Calculated properties

NaCl3 in R-3m | DD-r2SCANH | excess of the least direct gap over the band gap by DD-r2SCANH: 0.22 eV
ZnGa2 in P4/mmm | DFT-PBE | density: 6.23 g/cm³ | energy above competing phases: 35 meV/atom | cohesive energy: 2.08 eV/atom | states at Fermi level: 0.32 per eV per atom
Pb3CdO4Br2 in I-4m2 | r2SCAN+rVV10 | magnetic moment: 0.00 μB per atom
LaCoGe in P4/nmm | DFT-r2SCAN | density: 7.15 g/cm³
LiSnF3 in R3m, compare: mixture | LDA against the same mixture | energy in LDA above the mixture of its competing phases: 10 meV per atom
alpha-CaF2, biaxial ε∥ = -3%, (001) plane | PBE+D3(BJ) | computed band gap: 7.33 eV; vs expt.: unstrained CaF2 (Fm-3m): band gap = 12.0 eV (298 K)
LaCdZn3 in Cmcm | DFT-r2SCAN | density: 7.12 g/cm³ | energy above competing phases: 13 meV/atom | cohesive energy: 2.23 eV/atom | states at Fermi level: 0.46 per eV per atom
CrSb3 in Im-3 | r2SCAN+rVV10 | density: 6.49 g/cm³ | energy above competing phases: 20 meV/atom | cohesive energy: 3.09 eV/atom | states at Fermi level: 0.06 per eV per atom
Ni2C in I4/mcm, on the lattice of Ni2B | DFT-PBE | density of states within about 0.2 eV of the Fermi level: 0.557 states/eV per atom
Hf2ZrTaN4 in I-4m2 | DFT-PBEsol | formation energy: -1.68 eV per atom
LiInGeTe4 in Pc | DFT-HSE06 | computed band gap: 1.41 eV
hcp La | DFT-PBEsol | volume: 34.5 Å³ per atom; vs expt.: La (Fm-3m): volume = 37.30 Å³/atom (diffraction)
Ba3(AsO4)2 in R-3m, gap: HSE06, wavelength: 589, thickness: 500 | an independent-particle absorption spectrum (r2SCAN, shifted to HSE06's gap) | computed height of the onset of absorption above the band gap: 0.33 eV | spread of the onset of absorption between polarisations: 0.00 eV | absorption coefficient at 589 nm: 0.00 per μm | limiting solar efficiency of a film 500 nm thick: 0.0 % | refractive index at 589 nm: 1.81 | birefringence at 589 nm: 0.013
SrYCo2O6 in Cm | DFT-r2SCAN | largest atomic moment: 2.68 μB | magnetisation: 0.54 T | lead of parallel spins over the best other order: 5 meV per magnetic atom
2H-SiC, under uniaxial strain of +1.2% in the [0001] direction | DFT-PBEsol | energy relative to the unstrained cell: 2.430 meV/atom | uniaxial stress, positive in tension: 6.302 GPa
HfSTe in P3m1, nanosheet, 2-layer | PBE+D3(BJ) (remark: doubtful) | work function: 4.83 eV
MnRhO3 in Cc | r2SCAN+U | formation energy: -1.48 eV per atom
hexagonal close-packed Ag, at a pressure of 1.5 GPa | EAM (force field) (remark: without LO-TO splitting) | highest zone-center phonon: 179 cm⁻¹
RbHg2AsBr2 in P-4m2, carriers: electrons | a calculation of masses (PBEsol's bands fitted to HSE06's, with spin-orbit coupling) | electron mass in HSE06, in the lightest direction: 0.14 mₑ | electron mass in HSE06, in the heaviest direction: 0.27 mₑ | density-of-states mass of the electrons in HSE06: 0.17 mₑ | assured density-of-states mass of the electrons in HSE06: 0.17 mₑ | complexity factor of the electrons in HSE06: 1.0 | assured complexity factor of the electrons in HSE06: 1.0
Sb2SSeI2 in Pmn21, neutral I vacancy (site 1 of 2), 24-atom cell | PBE+D3(BJ) (remark: doubtful) | net spin moment of the cell: 0.332 μB | largest spin moment on one atom: 0.047 μB
In2Sb in I4/mmm, wavelength: 532, thickness: 10 | DFT-r2SCAN | least plasma energy over polarisations: 4.20 eV | energy of the lowest plasmon: 12.73 eV | width of the hyperbolic range of photon energy: 0.00 eV
IrTeBr in P2_13 | optB86b-vdW | magnetic moment: 0.00 μB per atom
KLiH2S2 in P-4m2, at a pressure of 12 GPa | DFT-PBEsol | hole mass (harmonic mean over directions): 1.148 m_e
SrZn2P2 in P-3m1 | a calculation of masses (PBEsol's bands fitted to HSE06's, without spin-orbit coupling) | assured density-of-states mass of the electrons in HSE06: 1.23 mₑ | limited density-of-states mass of the electrons in HSE06: 1.23 mₑ
tetragonal SiS2 in I-42d, -1.5% biaxial strain in the (001) plane | PBEsol on HSE06 bands+SOC | electron mobility at 300 K (mean over directions): 138.2 cm²/(V s) | electron mobility at 300 K (in the strained plane, on average): 129.2 cm²/(V s) | electron mobility at 300 K (normal to the strained plane): 156.3 cm²/(V s) | hole mobility at 300 K (mean over directions): 23.27 cm²/(V s) | hole mobility at 300 K (in the strained plane, on average): 24.16 cm²/(V s) | hole mobility at 300 K (normal to the strained plane): 21.50 cm²/(V s)
monoclinic BaCO3 | DFT-HSE06 | computed least direct gap: 6.41 eV
ScGaAl2N4 in P-42m | PET-OMAD-S (machine-learned potential) | volume: 11.6 Å³ per atom
Au2S in Pn-3m | DFT-r2SCAN | computed band gap: 2.43 eV
ordered Sr1.25Ca0.75Si in Pm | DFT-r2SCAN | hole mass in the heaviest direction: 7.01 mₑ | holes' distance to the next band at their edge: 0.02 eV | electrons' least distance to the next band, among the states near their edge: 0.69 eV | holes' least distance to the next band, among the states near their edge: 0.02 eV | mean mass of the heavier carrier: 0.93 mₑ
Sn6SiO8 in F-43m | G0W0 with spin-orbit coupling | computed band gap: 2.88 eV
Cr2GeO4F2 in P42/mnm | DFT-PBE | largest atomic moment: 2.23 μB | magnetisation: 0.00 T | lead of parallel spins over the best other order: -31.6 meV per magnetic atom
LaHg2 in P6/mmm, biaxial ε∥ = -2%, (0001) plane | DFT-PBE | lowest optical phonon at the zone centre (negative if imaginary): 40.60 cm⁻¹